Calculated properties

a learned potential run on non-crystalline (SiO2)0.802(Al2O3)0.198 finished: mass density ρ_m = 2.356 g/cm3, total atom concentration = 70.480 atoms/nm³, cation coordination number (average) = 4.064
r²SCAN run on ZnSe2 [P-42_1m, tetragonal] finished: bulk modulus K = 19 GPa
r²SCAN run on AgCu2SbS4 [I-42m, tetragonal] finished: Ag phonon band center = 70 1/cm, Cu phonon band center = 108 1/cm, Sb phonon band center = 143 1/cm, S phonon band center = 242 1/cm
r²SCAN run on BaFeO3 [P4/mbm, tetragonal] finished: bulk modulus K = 124 GPa; vs expt.: BaFeO3 (Pm-3m): bulk modulus 120 GPa (powder X-ray diffraction in a diamond-anvil cell to 50 GPa)
HSE06 run on C_N substitutional defect at the interface between ZrB2(0001) and GaN(0001), 2D concentration of 2.85×10¹⁴ atoms per cm² (remark: the cell has a built-in field; a lone dopant may differ; an idealized interface; the same calculation in r2SCAN failed its lab check on Si and Ge) finished: n-type Schottky barrier height = 1.60 eV, Schottky barrier height to p-type material, φ_Bp = 1.60 eV
HSE06 run on Cs3Zr7BCl20(01-12) surface [R-3c, rhombohedral], Cl termination above Cl, from the bulk band edges finished: surface ionisation energy = 4.7 eV
GGA-PBEsol run on PtCuPO2 [Cmc2_1, orthorhombic] finished: bulk modulus K = 126 GPa
r²SCAN run on Na2LiUSe4 [Fmmm, orthorhombic] finished: calculated minimum direct band gap = 0.88 eV, calculated energy gap including spin-orbit interaction = 0.70 eV
r²SCAN run on perovskite-type CeRh3B finished: D_calc = 10.24 g/cm3, signed distance to the hull of all other phases (positive above) = -1 meV/atom, cohesive energy = 6.09 eV/atom
r²SCAN run on ErCuGe [P63mc] finished: ⟨ε_2^inter⟩ (800–2500 nm) = 11
r²SCAN run on BaAu4Sn [C2/m] finished: V/N = 24 Å^3/atom
LDA run on Tl2ZnGeS4 [I-42m, tetragonal] finished: calculated direct gap E_g,dir = 0.592 eV
r²SCAN+U run on Sr2FeHfO6 [P4/mmm, tetragonal] finished: magnetic moment at the Fe site = 3.44 μB
r²SCAN and r²SCAN+rVV10 run on Ag2BeSiTe4 [I-4, tetragonal] finished: refractive index for light polarized perpendicular to the c axis = 3.022, refractive index for light polarized along the c axis = 2.991
r²SCAN run on Mg3(SO4)2(OH)2 [P4_32_12, tetragonal] finished: hole effective mass in the ab plane = 4.4 m0, c-axis hole effective mass = 13 m0
r²SCAN run on a-Zr41Ca27Hf23Cu9 (at.%) (remark: a learned potential made the glass; the alloy has partly unmixed) finished: material density = 5.99 g/cm3
r²SCAN+U run on Ce2SiO4Te [Pbcm, orthorhombic] finished: absolute difference between majority- and minority-spin VBM energies = 0.03 eV, spin splitting between the conduction band edges = 0.76 eV
r²SCAN run on Ca2RhPd [P4/mmm, tetragonal] finished: Rh 4d orbital occupancy per atom = 9.0, mean energy of the filled rhodium 4d states measured from the Fermi level = -1.54 eV, Pd 4d orbital occupancy per atom = 9.7, mean energy of the filled palladium 4d states measured from the Fermi level = -2.68 eV
r²SCAN run on La3MgAg [Cmcm, orthorhombic] finished: average partial charge on lanthanum by Bader partitioning = 0.65 e, average partial charge on magnesium by Bader partitioning = -0.47 e, average partial charge on silver by Bader partitioning = -1.49 e
r²SCAN+U run on Pb2TiVO6 [I4mm, tetragonal] finished: magnetization M = 0.0 Bohr magnetons per atom
HSE06 run on SrCrAmO4 [I4mm] finished: calculated minimum direct band gap = 2.74 eV
PET-MAD-S 1.6 (machine-learned potential) run on Al8PAs4Sb3 [R3m] (remark: without LO-TO splitting) finished: top zone-centre optical mode = 430 1/cm
r²SCAN with HSE06 band edges run on Mg2Si2AsP3 [C2, monoclinic], antisite P on the As sublattice (P_As), under the most favorable growth conditions for the defect finished: formation energy (charge +2, Fermi level at VBM) = 0.69 eV, formation energy (charge 0, Fermi level at VBM) = 0.01 eV
r²SCAN+rVV10 run on amorphous As45Ge20Se35 (remark: a learned potential made the glass) finished: high-frequency relative permittivity (ε_∞) = 10.7, static permittivity ε_s = 13.7
r²SCAN run on ordered Hf0.2Zr0.8 [Imma, orthorhombic] finished: elastic stiffness constant C11 = 158 GPa, elastic stiffness constant C12 = 55.0 GPa, elastic stiffness constant C13 = 83.4 GPa, elastic stiffness constant C22 = 200 GPa, elastic stiffness constant C23 = 37.2 GPa, elastic stiffness constant C33 = 174 GPa
GGA-PBEsol run on La2ZnSn [Pmm2, orthorhombic] (remark: without LO-TO splitting) finished: top zone-centre optical mode = 157 1/cm
r²SCAN+rVV10 run on amorphous Si77Zr18B5 oxynitride with 26% N (remark: a learned potential made the glass) finished: average BEC of B = 2.01 e, average BEC of N = -2.23 e, average BEC of O = -1.89 e, average BEC of Si = 3.34 e, average BEC of Zr = 4.41 e
r²SCAN+U run on Zn2FeSbO6 [R3, rhombohedral] finished: hole effective mass in the ab plane = 2.8 m0, c-axis hole effective mass = 6.3 m0
SevenNet-l3i5 (machine-learned potential) run on SrMgZnSi2 [I-4m2, tetragonal] finished: lowest optical phonon frequency at Γ (imaginary shown as negative) = 82.07 1/cm
r²SCAN run on RhCu2 [Cm, monoclinic] finished: average partial charge on rhodium by Bader partitioning = -0.26 e, average partial charge on copper by Bader partitioning = 0.13 e
r²SCAN run on Ca2PtAu3Al4 [P-4m2, tetragonal] finished: unscreened Drude plasma frequency ħω_p = 5.10 eV, smallest principal value of unscreened ħω_p = 3.31 eV, energy of the lowest plasmon mode = 11.64 eV, −Re(ε)/Im(ε) at a wavelength of 633 nm = 0.98, total solar absorptance of an opaque surface = 28 %, visible light transmittance of a 10 nm film = 32 %
r²SCAN+rVV10 run on RuO2(110)–1L BiOI interface finished: work of separation without relaxation = 0.415 J/m2, equilibrium interlayer distance d_eq = 2.35 angstrom, work function Φ of the contact = 5.49 eV, vacuum level change (sheet-covered minus bare surface) = -0.442 eV